Calculated properties

At the HSE06 level, CeVO$_4$ (space group P3$_1$21) shows a calculated band gap of 2.89 eV. As measured, CeVO4 (I41/amd) has a band gap of 1.8 eV (powder, diffuse reflectance).
At the PBE+D4 level, Mg$_3$CdZn$_4$O$_8$ (space group Pm) (+1% strain applied along the [001] axis) shows a calculated band gap of 0.87 eV.
At the r2SCAN+rVV10 level, ThIrTe (space group P4/nmm) shows a calculated band gap of 0.00 eV.
According to r2SCAN, LuTiBi (space group I4/mmm) has a calculated band gap of 0.00 eV.